First-principles data

Task: estimate the r²SCAN result for NaV3Br8 (R-3m).
Answer: magnetic Curie temperature 93 K

Q: What does r2SCAN shifted to the HSE06 gap give for Na2AuP (Cmcm)?
A: The refractive index n along [100] at λ = 589 nm is 2.81, the refractive index n_b at 589 nm is 3.52 and the c-axis refractive index at 589 nm is 1.54.

Q: What does r2SCAN+U give for Li2Ni3SbO8 (R-3)?
A: The volume is 10 Å³/atom.

Task: estimate the r²SCAN result for alpha-Fe2O3 (R-3c) (+3.38% shear strain between [11-20] and [0001]).
Answer: magnetization M 2.0 μ_B/atom
Experiment gives unstrained Fe2O3 (α (hematite), R-3c) a saturation moment per atom of 0.002 μB (in a saturating field, along perpendicular to [111], weak ferromagnetic moment of canted antiferromagnet).

Task: estimate the r2SCAN+rVV10 with HSE06 band edges result for C on As's site in K2LiInAs2 (Cmce) (site 8e at 0.25 0.4 0.25, in the growth that favours it most).
Answer: charge-state +1 formation energy (E_F at the VB maximum) 3.29 eV, charge-state 0 formation energy (E_F at the VB maximum) 3.35 eV and charge-state -1 formation energy (E_F at the VB maximum) 4.05 eV

Q: What does r²SCAN give for Sr2Cu3ZnAs4 (P-4m2)?
A: The volume is 19 Å³/atom.

Q: What does PBE+D3 give for L12 Fe3Pt (Pm-3m)?
A: The volume is 13 Å³/atom.
Experiment gives it a volume of 12.97 Å³/atom (diffraction).

Q: What does r2SCAN with HSE06 band edges give for Be on B's site in Sr2B5O9(OH)·H2O (P1) (site 1a at 0.35 0.16 0.42, in the growth that favours it most) (remark: further charges may be stable)?
A: The charge-state 0 formation energy (E_F at the VB maximum) is 2.19 eV and the charge-state -1 formation energy (E_F at the VB maximum) is 3.60 eV.

Task: estimate the r²SCAN result for YMnSe3 (Pnma).
Answer: Y-site V_zz -2.08 ×10²¹ V/m², asymmetry parameter η of the Y EFG tensor 0.71, Mn-site V_zz 1.46 ×10²¹ V/m², asymmetry parameter η of the Mn EFG tensor 0.63, Mn quadrupolar coupling magnitude 11.7 MHz and highest Mn NQR frequency 3.28 MHz

Q: What does r²SCAN give for ZrHfNi2Ge4 (P4mm)?
A: The computed energy band gap is 0.0 eV.

Task: estimate the r²SCAN result for SC16 GaAs (T = 300 K).
Answer: cutoff frequency for 50% of the phonon heat transport in 100 nm grains 68 cm-1 and cutoff frequency for 90% of the phonon heat transport in 100 nm grains 173 cm-1

Task: estimate the HSE result for LiCr3O8 (C2/m).
Answer: computed min. direct gap 3.22 eV